Calculated properties

Ac3RhIr2Sn3 (space group P-62m) by DFT-r2SCAN => atomic volume 24.7 Å^3/atom
HfO2: polar orthorhombic HfO2 with 4 C and 1 N added, and 3 O removed, in charge state +1, structure 6b64e2 by PBEsol => E − E_start -6.51 eV
YB3C (space group Cmmm) by DFT-r2SCAN => volumetric mass density 3.91 g cm⁻³, signed distance to the hull of all other phases (positive above) 225 meV atom⁻¹, atomization energy per atom 6.43 eV atom⁻¹, density of states at the Fermi energy 0.19 per eV per atom
tetragonal Na2CsBAs2 (space group I4/mmm, No. 139) by rev-vdW-DF2 => volumetric mass density 3.20 g cm⁻³, signed distance to the hull of all other phases (positive above) 59 meV atom⁻¹
demicheleite-(Br) (BiSBr) (space group Pnma, No. 62) by r2SCAN+rVV10 => static dielectric constant κ 35.4
trigonal AlBaGeH (space group P3m1, No. 156), (0001) in-plane biaxial strain of +1% by BLYP => calculated E_g^dir 0.853 eV
tetragonal U2O11As2 (space group I4/mmm, No. 139), non-spin-polarized by DFT-r2SCAN => volumetric mass density 4.41 g cm⁻³, atomization energy per atom 5.51 eV atom⁻¹
ScB2C (space group Pbam) by DFT-PBE => calculated E_g 0.00 eV
w-BN (space group P63mc), -3% biaxial strain in the (0001) plane by DFT-PBE (remark: without LO-TO splitting) => ω_max(Γ) 1150 cm-1 [observed: unstrained BN (hexagonal, AA' stacking, P63/mmc): highest zone-centre phonon 1367 cm⁻¹ (infrared spectroscopy)]
CsCl-type NaH by AFQMC on cohesion (against r2SCAN) => AFQMC correction to E_coh 0.04 eV atom⁻¹
zincblende BP by PBE0 => calculated E_g 2.75 eV [observed: band gap 2.0 eV (298 K)]
CaTiF6 (space group Fm-3m) by r2SCAN+U => magnetic moment 0.00 μB per atom